r²SCAN gives PdSbSe in P2$_{1}$3, no. 198 a volume of 21.7 Å³ per atom. In experiments on PdSbSe (P213), the volume is 21.08 Å³/atom (diffraction).
r²SCAN gives CaHg$_{2}$Al$_{2}$ in I4/mmm, no. 139 (no spin) a volume of 22.1 Å³ per atom.
MACE-MPA-0 (machine-learned potential) gives cubic lutetium dihydride (at 2 GPa) a volume of 10.3 Å³ per atom. In the lab, LuH2 (Fm-3m) at ambient pressure shows a volume of 10.62 Å³/atom (diffraction).
optB86b-vdW gives LuInS$_{2}$ in R-3m, no. 166 a volume of 24.2 Å³ per atom.
GGA-PBE gives RbMgBi in P4/nmm, no. 129 a volume of 37.0 Å³ per atom.
LDA gives hcp sodium a volume of 33.4 Å³ per atom. Experimentally, Na (P63/mmc) has a volume of 37.81 Å³/atom (5 K, diffraction).
r2SCAN+rVV10 predicts that CuSe$_{2}$Cl in P2$_{1}$, no. 4 has a volume of 24.4 Å³ per atom.
r2SCAN+U gives Fe$_{5}$Pd$_{2}$O$_{12}$ in P-1, no. 2 a volume of 10.8 Å³ per atom.
r²SCAN gives FeCo$_{2}$Ni in Pm-3m, no. 221 a volume of 11.1 Å³ per atom.
MACE-MPA-0 (machine-learned potential) predicts that BeTe in F-43m has a volume of 23.2 Å³ per atom.
r²SCAN gives boron arsenide in R3m, no. 160 a volume of 13.7 Å³ per atom. In experiments on BAs (F-43m), the volume is 13.63 Å³/atom (diffraction).
SevenNet-0 (machine-learned potential) gives Zr$_{3}$NbC$_{4}$ in R-3m, no. 166 (-1.2% uniaxial strain along [1-100]) a volume of 12.6 Å³ per atom.